Q: What does DFT-r2SCAN give for Ca3Cu2Sn3 (C2/m)?
A: The bare Drude plasma energy is 3.93 eV, the minimum principal-axis bare plasma energy ħω_p,min is 3.10 eV, the lowest plasmon energy ħω_pl is 12.46 eV, the negative of the ratio of the real to the imaginary part of the permittivity at 633 nm is 0.40, the fraction of incident sunlight absorbed by an opaque specimen is 39 % and the VLT (10 nm film) is 34 %.

Q: What does r2SCAN+rVV10 give for Ti8CaS16 (P-3m1, trigonal)?
A: The lightness (L*) is 68, the CIELAB a* is -6, the CIE 1976 b* coordinate is 17 and the CIE 1976 a,b chroma is 18.

Q: What does DFT-r2SCAN give for AgPt2Pd4 (R-3m, rhombohedral)?
A: The resistivity–mean free path product along the worst axis is 13.9 ×10⁻¹⁶ Ω m² and the current spin polarization is 6 %.

Q: What does DFT-r2SCAN give for AlCu (P2_12_12_1, orthorhombic)?
A: The cell volume per atom is 13.3 A^3/atom.
In experiments on AlCu (C2/m), the volume is 14.03 Å³/atom (diffraction).

Q: What does DFT (LDA) give for TaZrTiSe6 (P3m1, trigonal) ((0001) in-plane biaxial strain of +0.75%)?
A: The cell volume per atom is 21.3 A^3/atom.

Task: estimate the DFT-r2SCAN result for ZnSiSb2 (I-42d).
Answer: density ρ 5.10 g/cm^3, energy relative to the most stable decomposition products 47 meV atom⁻¹ and energy of cohesion 2.82 eV/atom

Task: estimate the r2SCAN+rVV10 result for cubic SrPd2(111) deposited on hexagonal MoSe2(0001).
Answer: smallest cross-interface atomic separation 2.72 angstrom and interfacial dipole shift -1.52 eV

Task: estimate the optB88-vdW result for LaHCl2 (P6_3/mmc, hexagonal).
Answer: lowest optical phonon frequency at Γ (imaginary shown as negative) 28.71 cm^-1

Q: What does DFT-PBEsol give for Cs2AgAs (Cmcm) (+1.5% biaxial strain in the (001) plane)?
A: The lowest optical phonon frequency at Γ (imaginary shown as negative) is 36.97 cm^-1.

Task: estimate the r2SCAN with independent particles and HSE06's gap, where absorption reaches 1 per μm result for Mo2NbCuSe6 (Cmc2_1, orthorhombic) (gap: HSE06, wavelength: 248, thickness: 500) (remark: 0.32 eV above the gap).
Answer: photon energy at which the absorption coefficient reaches 1 μm⁻¹ 1.43 eV

Q: What does r2SCAN with spin–orbit coupling give for Al3InTe4 (P6_3mc, hexagonal) (remark: The undoped crystal's own electrons and holes change the coefficient by 10 μV/K or more up to 10¹⁸ per cm³ at 900 K, and the second set's often at heavier doping and lower temperature too. Those values hang on the gap, and on giving electrons and holes the same relaxation time. r2SCAN usually makes a gap too narrow. HSE06 gives these bands a gap of 1.27 eV)?
A: The Seebeck coefficient S_a of the undoped material at 900 K is -371 μV K⁻¹.

Q: What does DFT-r2SCAN give for GaScO3 (C2/c, monoclinic)?
A: The elastic modulus c44 is 91.7 GPa, the elastic modulus c55 is 70.5 GPa, the elastic modulus c66 is 61.4 GPa, the elastic modulus c15 is 1.4 GPa, the elastic modulus c25 is 15.7 GPa and the elastic modulus c35 is -4.7 GPa.

Task: estimate the DFT-r2SCAN result for OsBiBa2O6 (R-3, rhombohedral).
Answer: enthalpy of formation -2.05 eV/atom

Task: estimate the PBE0 result for Mg2NaKH2F4 (Immm, orthorhombic).
Answer: calculated direct band gap 7.58 eV and density ρ 2.58 g/cm^3

Q: What does PBEsol with spin–orbit coupling give for CuHfGe (I4/mmm, tetragonal)?
A: The Drude plasma frequency is 4.2 eV, the Fermi velocity v_F (rms) is 0.65 ×10⁶ m/s, the spin-summed Fermi-level DOS is 0.26 per eV per atom, the λ is 0.18, the transport e-ph coupling strength (λ_tr) is 0.19 and the energy below which phonons contribute 50% of the transport coupling constant λ_tr is 16 meV.

Q: What does RPA@r2SCAN give for Mg2ZnNi (P4/mmm)?
A: The enthalpy of formation is -0.10 eV/atom.

Task: estimate the r2SCAN+U+rVV10 result for CrK4Cl6 (P4/mnc, tetragonal).
Answer: magnetization M 0.00 Bohr magnetons per atom

Task: estimate the r2SCAN+U result for Ca6MnO8 (Fm-3m) (remark: without LO-TO splitting).
Answer: highest optical phonon frequency at Γ 525 cm^-1

Q: What does Boltzmann equation in the hybrid HSE06 give for CdZn2S3 (Cc) (temperature: 300)?
A: The direction-averaged lattice thermal conductivity κ_lat at 300 K from the HSE06 phonon BTE is 12.02 W/m·K, the lattice thermal conductivity along the least conductive direction at 300 K (BTE, HSE06) is 11.29 W/m·K, the lattice thermal conductivity anisotropy ratio κ_max/κ_min at 300 K (BTE, HSE06) is 1.14, the mean relative phonon linewidth at 300 K (BTE, HSE06) is 1.47 % and the proportion of lattice thermal conductivity due to interband phonon tunnelling at 300 K (Boltzmann transport, HSE06) is 1.12 %.

Q: What does HSE06 with r2SCAN's spin-orbit shift give for SnS on ZrSeS?
A: The calculated band gap E_g of ZrSeS is 1.38 eV and the calculated band gap E_g of SnS is 2.13 eV.

Q: What does DFT-r2SCAN give for CuNi4Co3 (R-3m, rhombohedral)?
A: The density ρ is 9.22 g/cm^3, the energy relative to the most stable decomposition products is 36 meV atom⁻¹, the energy of cohesion is 4.57 eV/atom and the DOS at the Fermi level is 0.88 per eV per atom.

Task: estimate the GLLB-SC result for Zr2HfSe6 (P-31c, trigonal).
Answer: calculated bandgap energy 1.10 eV

Q: What does r2SCAN with spin–orbit coupling give for holes in TiAgLaO4 (P4/nmm, tetragonal)?
A: The absolute Seebeck coefficient S(T = 600 K) at doping level N = 1e+18 cm⁻³ is 738 μV K⁻¹, the absolute Seebeck coefficient S(T = 600 K) at doping level N = 1e+19 cm⁻³ is 540 μV K⁻¹, the absolute Seebeck coefficient S(T = 600 K) at doping level N = 1e+20 cm⁻³ is 342 μV K⁻¹ and the absolute Seebeck coefficient S(T = 600 K) at doping level N = 1e+21 cm⁻³ is 154 μV K⁻¹.

Q: What does DFT-r2SCAN give for HfZr2Ni4Sb4 (I-42m)?
A: The average Bader volume of Hf is 14.6 Å3, the average Bader volume of Zr is 14.4 Å3, the average Bader volume of Ni is 16.3 Å3 and the average Bader volume of Sb is 27.9 Å3.

Task: estimate the DFT-PBEsol result for Rh2O3(II)-type diiron trioxide.
Answer: average DOS within approximately ±0.4 eV of the Fermi level 0.798 states/eV per atom, near-E_F spin polarization -81.98 % and maximum spin magnetic moment on a single atom 0.945 μ_B
As measured, Fe2O3 (α, corundum, R-3c) has an ordered moment of 5 μB (for Fe).

Q: What does DFT-HSE06 give for strontium orthogermanate (Pna2_1, orthorhombic)?
A: The high-frequency dielectric constant is 3.10, the lowest zone-centre optical mode frequency is 55 cm^-1 and the highest Γ-point phonon frequency including LO–TO splitting is 828 cm^-1.

Task: estimate the DFT-r2SCAN result for In3Pt4Sr2 (Cmce, orthorhombic).
Answer: partial DOS of Sr 4d states at E_F per eV and Sr atom 0.33, partial DOS of Pt 5d states at E_F per eV and Pt atom 0.22, partial DOS of In 5s states at E_F per eV and In atom 0.072 and partial DOS of In 5p states at E_F per eV and In atom 0.39

Q: What does DFT-HSE06 give for Sr6CdSn(BO3)6 (R-3)?
A: The calculated direct band gap is 5.70 eV, the calculated band gap with SOC is 5.58 eV and the calculated E_g^dir (with SOC) is 5.70 eV.

Q: What does DFT-r2SCAN give for lithium gallium disulfide (Pna2_1, orthorhombic) (temperature: 600 K)?
A: The lattice thermal conductivity along the a axis is 5.0 W/m·K, the κ_ph ∥ b is 4.7 W/m·K and the LTC along the c-axis is 5.8 W/m·K.

Task: estimate the DFT-r2SCAN result for NaK2RbH4 (Cmcm, orthorhombic).
Answer: m_e* 0.74 m_0

Task: estimate the DFT-r2SCAN result for Nd4Ge3S12 (R3c, rhombohedral).
Answer: elastic modulus c11 72.3 GPa, elastic modulus c12 53.8 GPa, elastic modulus c13 37.8 GPa, elastic modulus c33 101 GPa, elastic modulus c44 21.8 GPa and elastic modulus c14 6.6 GPa

Q: What does r2SCAN with HSE06 band edges give for Cl_O in lanthanum pyrosilicate (C2/m, monoclinic) (8j site at (0.23, 0.14, 0.23))?
A: The 0–0 transition energy for hole capture starting from charge state -1 is 4.31 eV, the relaxation energy for hole capture in charge state -1 is 1.34 eV, the average vibrational quantum for hole capture by a center of charge -1 is 70 meV, the HR factor S, lower limit (h⁺ capture, charge state -1) is 19.1, the classical hole capture barrier (q = -1) is 1.63 eV and the peak photon energy emitted if hole capture by the -1 charge state is radiative is 2.96 eV.